Calculated properties

r2SCAN+rVV10 predicts that C8H20I4N4Zn (space group P-1, no. 2) has a mean atomic volume of 11.9 Å³ per atom.
PBEsol, with independent particles gives TiW3P4 (space group Pm) (gap: HSE06) an absorber thickness for OD = 3 at λ = 193 nm of 39 nm, a refractive index n of the film at 193 nm of 2.55 and a k (film, λ = 193 nm) of 2.60.
DFT (r2SCAN) gives eta-Fe2OTi4 a mean Bader basin volume V_Bader of Ti of 10.8 Å³, a mean Bader basin volume V_Bader of Fe of 18.6 Å³ and a mean Bader basin volume V_Bader of O of 10.0 Å³.
DFT (r2SCAN) gives F3Nb2O3 (space group R-3m, no. 166) a Nb-site Vzz of 2.19 ×10²¹ V/m², a (Vxx − Vyy)/Vzz at the Nb site of 0.00, an absolute value of eQV_zz/h at the niobium nucleus of 17.0 MHz, a highest-frequency Nb NQR line of 2.83 MHz, an O-site Vzz of 1.34 ×10²¹ V/m² and a (Vxx − Vyy)/Vzz at the O site of 0.15.
DFT (LDA) predicts that HfMoN (space group P4/nmm, no. 129) has a density of states within about 0.2 eV of the Fermi energy of 0.401 states/eV per atom.
HSEsol predicts that MoRhAl (space group I4mm) has a density of states within about 0.2 eV of the Fermi energy of 0.434 states/eV per atom and a ⟨vF⟩ of 3.536 10⁵ m/s.
HSE06 with spin–orbit coupling predicts that electrons in BaSb2B2O7 (space group R32) has a S (300 K, doping 1e+18 cm⁻³) of -588 uV/K, a S (300 K, doping 1e+19 cm⁻³) of -390 uV/K, a S (300 K, doping 1e+20 cm⁻³) of -192 uV/K and a S (300 K, doping 1e+21 cm⁻³) of -36 uV/K.
hybrid DFT (HSE06) predicts that NbNiO6Rh (space group P4_2nm, no. 102) has a largest sphere-integrated Ni moment magnitude of 1.65 Bohr magnetons, a largest sphere-integrated Rh moment magnitude of 0.89 Bohr magnetons and a largest sphere-integrated O moment magnitude of 0.15 Bohr magnetons.
DFT (r2SCAN) predicts that CuK6O8Si2 (space group P-1, no. 2) has an E_above_hull of 0.0 meV/atom, a cohesion energy of 4.60 eV per atom and a density of 2.78 g cm⁻³.
r2SCAN with spin–orbit coupling gives n-type carriers in AgSe2Tb (space group I4_1md, no. 109) (remark: The undoped crystal's own electrons and holes change the coefficient by 10 μV/K or more up to 10¹⁸ per cm³ at 900 K, and the second set's often at heavier doping and lower temperature too. Those values hang on the gap, and on giving electrons and holes the same relaxation time. r2SCAN usually makes a gap too narrow. In the DFT code and without spin-orbit coupling, HSE06 gives these bands a gap of 1.43 eV) a peak relaxation-time-normalized power factor at 300 K of 9.9 ×10¹⁰ W/(m K² s), a peak relaxation-time-normalized power factor at 600 K of 31 ×10¹⁰ W/(m K² s) and a peak relaxation-time-normalized power factor at 900 K of 56 ×10¹⁰ W/(m K² s).
a hybrid's calculation of manganese's light (HSE06 ΔSCF on r2SCAN+U's structure, scaled to measurement) gives MgO5Zr2 (space group Cmcm, no. 63) a photon energy of Mn(II) emission of 1.868 eV.
DFT (r2SCAN) predicts that the (102) surface of HgZnS2 (space group I-42d) has an E_surf of 0.37 J/m^2.
DFT (r2SCAN) predicts that GaMgRh (space group P-62m, no. 189) has an average Mg Bader charge of 1.59 e, an average Rh Bader charge of -1.72 e and an average Ga Bader charge of 0.13 e.
hybrid DFT (HSE06) predicts that a random solid solution of BiV0.5As0.5O4 (space group I4_1/a, no. 88) has a theoretical SOC-corrected band gap of 3.49 eV.
DFT (r2SCAN) gives Sr2Pd5Sn4 (space group Fmmm) an optical dielectric constant (real part, 633 nm) of -2.6 and an ε″(633 nm) of 11.
r2SCAN+rVV10 gives C15H24CrN3 (space group R3, no. 146) a magnetization M of 0.07 μB per atom.
r2SCAN+rVV10 shifted to the HSE06 gap predicts that TaS4 (space group C2/c) has a theoretical absorption onset relative to the band gap of 0.46 eV, a threshold energy for direct absorption of 10 per micrometer of 1.96 eV and a η_max of an ideal 0.5 μm thick solar cell (direct transitions only) of 21.2 %.
r2SCAN with spin–orbit coupling gives hole-type charge carriers in AgAlSnTe4 (space group I-4, no. 82) (remark: The undoped crystal's own electrons and holes change the coefficient by 10 μV/K or more up to 10¹⁹ per cm³ at 900 K, and the second set's often at heavier doping and lower temperature too. Those values hang on the gap, and on giving electrons and holes the same relaxation time. r2SCAN usually makes a gap too narrow. HSE06 gives these bands a gap of 0.96 eV) a S (600 K, doping 1e+18 cm⁻³) of 493 uV/K, a S (600 K, doping 1e+19 cm⁻³) of 316 uV/K, a S (600 K, doping 1e+20 cm⁻³) of 181 uV/K and a S (600 K, doping 1e+21 cm⁻³) of 93 uV/K.
r2SCAN+rVV10 predicts that Cl6Cs2HgSn (space group Fm-3m, no. 225) has a Cs 5p PDOS per atom integrated over occupied states of 6.0, an occupied Cs 5p band center relative to the valence band maximum of -8.14 eV, a Hg 5d PDOS per atom integrated over occupied states of 10, an occupied Hg 5d band center relative to the valence band maximum of -6.79 eV, a Sn 5s PDOS per atom integrated over occupied states of 1.9 and an occupied Sn 5s band center relative to the valence band maximum of -5.23 eV.
r2SCAN shifted to the HSE06 gap gives Na2O6OsSr (space group P2_1/c, no. 14) a theoretical absorption onset relative to the band gap of 0.38 eV, a threshold energy for direct absorption of 10 per micrometer of 2.75 eV, a direct-transition absorption coefficient α(589 nm) of 0.00 per μm and a η_max of an ideal 0.5 μm thick solar cell (direct transitions only) of 10.6 %.
r2SCAN+rVV10 shifted to the HSE06 gap gives Rb2Na2P2Se6 (space group C2/m) a threshold energy for direct absorption of 1 per micrometer of 3.44 eV, a theoretical absorption onset relative to the band gap of 0.46 eV, a threshold energy for direct absorption of 10 per micrometer of 4.10 eV, a direct-transition absorption coefficient α(589 nm) of 0.00 per μm and a η_max of an ideal 0.5 μm thick solar cell (direct transitions only) of 1.4 %.
hybrid DFT (HSE06) gives AuGeSc (space group P6_3mc, no. 186) (+0.5% strain applied along the [11-20] axis) a mean atomic volume of 18.6 Å³ per atom. When unstrained AuGeSc (P63mc) is measured, the volume is 18.34 Å³/atom (diffraction).
DFT (r2SCAN) predicts that Ge3Pt4SiSr2 (space group P-4m2, no. 115) has an unscreened Drude plasma frequency ħω_p of 4.90 eV, a minimum Drude plasma frequency over polarization directions of 2.78 eV, a first (lowest) plasmon energy of 13.07 eV, a −Re(ε)/Im(ε) at a wavelength of 633 nm of 0.89, an opaque-surface solar absorptance α_sol of 36 % and a daylight transmission at 10 nm thickness of 40 %.
DFT-PBEsol gives Ag2CeCl6Cs (space group R3, no. 146) a frequency of the lowest Γ-point optical mode (negative values denote imaginary frequencies) of 39.40 1/cm.
r2SCAN+U gives SrMn2(P2O7)2 (space group P-1) a me* at 42° from the ab-plane normal of 0.94 m_e and an electron effective mass me* at 16° from a of 8.9 m_e.
DFT (r2SCAN) predicts that La2Ni2Pd (space group P4/mbm, no. 127) has a mean Bader basin volume V_Bader of La of 21.4 Å³, a mean Bader basin volume V_Bader of Ni of 17.4 Å³ and a mean Bader basin volume V_Bader of Pd of 25.0 Å³.
DFT (r2SCAN) predicts that Mg2NiPd (space group P4/mmm) has a Ni 3d partial density of states at the Fermi level per eV per Ni atom of 0.35 and a Pd 4d partial density of states at the Fermi level per eV per Pd atom of 0.095.
DFT (r2SCAN) predicts that Ag2SO3 (space group P21/c) has an average Ag Bader charge of 0.64 e, an average S Bader charge of 2.71 e and an average O Bader charge of -1.33 e.
DFT (r2SCAN) gives Mg2Rh2Al (space group P4/mbm) a volume-normalised absorption cross-section of a small spherical particle in water over 400–700 nm of 19 μm²/μm³ and a volume-normalised absorption cross-section of a small spherical particle in water over 700–1350 nm of 3.5 μm²/μm³.
hybrid DFT (HSE06) gives Ag3Mg4Mo6O24 (space group P-1, no. 2) a theoretical band gap in one spin channel of 4.26 eV.
DFT (r2SCAN) predicts that Na3Mn3CrS8 (space group R-3m) has a manganese site moment of 3.61 Bohr magnetons and a chromium site moment of 2.75 Bohr magnetons.
DFT (r2SCAN) gives H3NiSr (space group P6_3/mmc, no. 194) a photon-energy span of the optically clear window above the lowest-lying plasmon mode of 0.27 eV, a width of the hyperbolic energy window of 0.00 eV, a C* of 14, a lightness L* of 50, an a* of -2 and a b* of -14.